DFT results

PrLuSe3 (Cmcm) was studied in revPBE+D3, where its formation energy equals -1.91 eV atom⁻¹.
When SrS2 (C2/c) is measured, the band gap is 2.47 eV (nanostructure, diffuse reflectance). the monoclinic SrS₂ (010) surface (C2/c) (11.2 Å film) was studied in HSE06, where its computed bandgap energy equals 2.33 eV.
Within r²SCAN, tetragonal Pd₄MgSr₂P₃ (P4̄m2) is found to have a reflectance at 450 nm of 28 %, a reflectance at 550 nm of 51 %, a reflectance at 633 nm of 52 % and a reflectance at 650 nm of 51 %.
Within r²SCAN, orthorhombic Rh₂NiSc₆ (Fmmm) is found to have a per-atom electron population of the occupied Sc(3d) states of 1.8, a scandium 3d band centre (filled states only, Fermi level at zero) of -1.64 eV, a per-atom electron population of the occupied Ni(3d) states of 8.8, a nickel 3d band centre (filled states only, Fermi level at zero) of -2.16 eV, a per-atom electron population of the occupied Rh(4d) states of 8.4 and a rhodium 4d band centre (filled states only, Fermi level at zero) of -2.90 eV.
monoclinic AlCuTlF₆ (C2) was studied in r²SCAN, where its formation energy equals -2.74 eV atom⁻¹.
Within r²SCAN, trigonal Cr₂N (P3̄1m) is found to have an average linear thermal expansion coefficient at 1000 K of 11.8 ppm/°C and an average linear thermal expansion coefficient at 1300 K of 12.1 ppm/°C.
rhombohedral HfAc₃Rb₃O₈ (R3̄m) was studied in r²SCAN, where its E_above_hull equals 69 meV/atom, its E_coh equals 5.74 eV atom⁻¹, its ρ equals 6.56 g cm⁻³ and its E_form (SOC) equals -2.941 eV atom⁻¹.
tetragonal BiSnBa₄ (I4₁/amd) was studied in r²SCAN, where its net magnetic moment μ equals 0.16 μB/atom.
Within HSE06, trigonal ZrTa₂CN₂ (P3m1) is found to have a lowest Γ-point phonon frequency excluding acoustic modes (imaginary reported as negative) of 93.89 cm⁻¹.
Within r²SCAN, Sr2Pd3In5 (Cmc21) is found to have a density of states at the Fermi level of 0.48 per eV per atom.
Within r2SCAN+D3(BJ), GeSiC2 (P-6m2) (+1.5% uniaxial strain along [1-100]) is found to have a lowest Γ-point phonon frequency excluding acoustic modes (imaginary reported as negative) of 40.11 cm⁻¹, an average lattice thermal conductivity at 300 K of 68.29 W m-1 K-1, a lattice thermal conductivity perpendicular to the c axis at 300 K of 101.3 W m-1 K-1 and an orientation-averaged phonon thermal conductivity at 300 K for isotopically pure material of 72.58 W m-1 K-1.
Within HSE06, K3P (P63/mmc) is found to have an electronic dielectric constant of 5.57, an index of refraction of 2.36, a n_max − n_min of 0.146, a below-gap reflectance of 0.164 and an electronic polarizability of 19.7 Å³ per formula unit.